Calculated properties

HSE06+D3 run on ZrF₂ (zirconium difluoride) (space group P6₃/mmc) finished: magnetic moment per atom = 0.00 μB per atom
r²SCAN run on Ca₃Ta₃WN₈ (space group R-3m) finished: bulk modulus K = 194 GPa
r²SCAN + SOC run on Sr₂C₃ (space group Fdd2), free holes (remark: The undoped crystal's own electrons and holes change the coefficient by 10 μV/K or more up to 10¹⁸ per cm³ at 900 K, and the second set's often at heavier doping and lower temperature too. Those values hang on the gap, and on giving electrons and holes the same relaxation time. r2SCAN usually makes a gap too narrow. HSE06 gives these bands a gap of 1.70 eV) finished: absolute Seebeck coefficient S(T = 600 K) at doping level N = 1e+18 cm⁻³ = 672 μV K⁻¹, absolute Seebeck coefficient S(T = 600 K) at doping level N = 1e+19 cm⁻³ = 474 μV K⁻¹, absolute Seebeck coefficient S(T = 600 K) at doping level N = 1e+20 cm⁻³ = 280 μV K⁻¹, absolute Seebeck coefficient S(T = 600 K) at doping level N = 1e+21 cm⁻³ = 114 μV K⁻¹
r²SCAN+D3(BJ) run on C5H6IN3O2 (space group P212121), at 2 GPa finished: lattice parameter a = 6.590 Å, b = 8.277 Å, cell parameter along the c axis = 13.45 Å, D_calc = 2.419 g cm⁻³, average nearest-neighbor distance = 1.199 Å, d_min(O–first shell) = 1.230 Å; vs experimental value: C5H6IN3O2 (P212121): a = 6.702, b = 9.243, c = 13.476 Å (173 K, diffraction, on the paper's own axes)
r²SCAN run on RhGeRuO₆ (space group P4₂nm) finished: magnetisation μ_0M = 0.13 T, spin polarization at E_F = 99 %
r²SCAN+rVV10 run on SrRuGe (space group P4/nmm) finished: DOS at the Fermi level = 0.24 per eV per atom
r²SCAN run on Mn14FeGa (space group Cmmm) finished: magnetic moment per atom = 0.49 μB per atom
r²SCAN run on potassium red bronze (KMo₃O₉) finished: cell volume per atom = 13.8 Å³/atom; vs experimental value: volume = 13.59 Å³/atom (diffraction)
r²SCAN run on Sr₂CaZn₂ (space group P4/mbm) finished: unscreened Drude plasma frequency ħω_p = 3.34 eV, position of the lowest plasmon resonance = 9.79 eV, LSPR quality factor −ε′/ε″ (λ = 633 nm) = 1.7, fraction of incident sunlight absorbed by an opaque specimen = 27 %, luminous transmittance of a 10 nm thick film = 52 %, hyperbolic window width = 0.00 eV
r²SCAN with HSE06's shift run on amorphous As₄₇Se₂₂Te₃₁ (remark: a learned potential made the glass) finished: index of refraction (n) for 1550 nm light = 3.704
r²SCAN run on BaPtO₃ (barium platinate) (space group P6₃mc) finished: c_v at 298 K = 0.260 J g⁻¹ K⁻¹
r²SCAN run on PbInGe₄N₇ (space group P31c) finished: magnetic moment per atom = 0.00 μB per atom
r²SCAN run on SrPt4As6 (space group C2/c) finished: ε_∞ = 20.5, ε_ion = 5.21, RI = 4.52, optical birefringence = 0.256, sub-bandgap reflectance = 0.407, electronic polarizability α_e = 45.0 Å³ per formula unit
r²SCAN run on Y6Si2C (space group P21/c) finished: plasma energy = 1.36 eV, square root of the mean-square Fermi velocity = 1.62 ×10⁵ m/s, ρ_0 × λ = 51.3 ×10⁻¹⁶ Ω m², minimum unscreened plasma frequency = 1.16 eV, ω_p,max = 1.51 eV, ρ × λ (best axis) = 45.3 ×10⁻¹⁶ Ω m²
r²SCAN with HSE06 band edges run on Ag₂PO₃F (silver monofluorophosphate) (space group C2/c), Ag vacancy defect, on the 4a site, fractional coordinates 0, 0, 0 (remark: further charges may be stable) finished: (0/-) level relative to the valence band maximum = 1.27 eV, (0/-) level's depth below the conduction band minimum = 1.40 eV
HSE06 run on PaOSeI (space group R3m) finished: theoretical minimum direct energy gap = 1.69 eV, theoretical electronic band gap E_g with SOC included = 1.08 eV, theoretical minimum direct band gap with spin-orbit coupling = 1.24 eV
r²SCAN run on Ca₃Au₂In₉ (space group Immm) finished: distance between nearest indium atoms = 2.87 Å, minimum Au–In interatomic distance = 2.90 Å, minimum Ca–Au interatomic distance = 3.25 Å, minimum Ca–In interatomic distance = 3.39 Å
r²SCAN+rVV10 run on C₁₂H₄B₂Br₂Cl₄ (space group C2/c) finished: distance to the convex hull = 272 meV per atom, cohesive energy E_c = 5.21 eV per atom, D_calc = 2.24 g cm⁻³
r²SCAN+rVV10 with HSE06 band edges run on AgIn2AsS2 (space group I-4m2), N on S's site, in the growth that favours it most (remark: further charges may be stable) finished: energy of defect formation with the Fermi level at the gap centre = 3.30 eV
r²SCAN+U run on K3Li2Ti2F11 (space group C2/m) finished: cell volume per atom = 12.8 Å³/atom
r²SCAN run on Sr₂NiIr₂ (space group Immm) finished: shear modulus G = 40 GPa, E = 106 GPa
r²SCAN with hybrid band edges run on amorphous SiO2 on monolayer MoSe2 (remark: a learned potential made the glass; this method failed its lab check) finished: conduction band offset (insulator relative to the semiconductor) = 2.785 eV, valence band offset (barrier for holes) = 5.245 eV
r²SCAN+rVV10 run on C₈H₂₄Br₃N₄O₄Pd (space group C2) finished: elastic stiffness constant C44 = 10.5 GPa, elastic stiffness constant C55 = 5.6 GPa, elastic stiffness constant C66 = 7.7 GPa, elastic stiffness constant C15 = 1.6 GPa, elastic stiffness constant C25 = -0.7 GPa, elastic stiffness constant C35 = -1.5 GPa
r²SCAN run on Ag2CdSiSe2S2 (space group C2), at 300 K finished: lattice contribution to the thermal conductivity = 0.46 W/(m K), isotopically pure κ_ph = 0.46 W/(m K), phonon thermal conductivity for a grain size of 100 nm = 0.39 W/(m K), thermal diffusivity α (lattice only) = 0.28 mm²/s, isochoric heat capacity Cv = 1.60 MJ/(m³ K), heat-capacity-weighted anharmonic linewidth-to-frequency ratio in percent = 7.7
HSE06 run on Heusler Co₂FeSi finished: cell volume per atom = 11.1 Å³/atom
r²SCAN run on CoFeMnAl (space group Fm-3m), random alloy (remark: The cell didn't keep the structure that is given, since it was strained by 4%, so its values are those of a distorted form) finished: average Co–Mn bond length = 2.49 Å, average Co–Al bond length = 2.50 Å, average Fe–Mn bond length = 2.57 Å, average Fe–Al bond length = 2.56 Å
r²SCAN run on CrSe (space group I-4m2) finished: magnetic moment per atom = 0.00 μB per atom
r²SCAN+rVV10 run on CsTlSn₂S₃ (space group C2) finished: formation energy = -0.72 eV per atom
r²SCAN run on Cr₃Pt (space group Pm-3n) finished: bulk modulus K = 122 GPa
PBEsol run on B4 magnesium sulfide finished: cell volume per atom = 22.6 Å³/atom; vs experimental value: MgS (Fm-3m): volume = 17.61 Å³/atom (diffraction)
r²SCAN run on NiInTiS3 (space group P21/m) finished: minimum Ni–S interatomic distance = 2.21 Å, minimum Ti–S interatomic distance = 2.39 Å, minimum In–S interatomic distance = 2.92 Å
r²SCAN+rVV10 run on amorphous Si₀.₇₄Y₀.₂₆OxNy (N/(N+O) = 0.58) (remark: a learned potential made the glass) finished: material density = 3.527 g cm⁻³, E = 145.044 GPa, mean number of nearest neighbours around a cation = 4.534, bond length (mean) = 1.932 Å, energy of formation ΔE_f = -2.042 eV per atom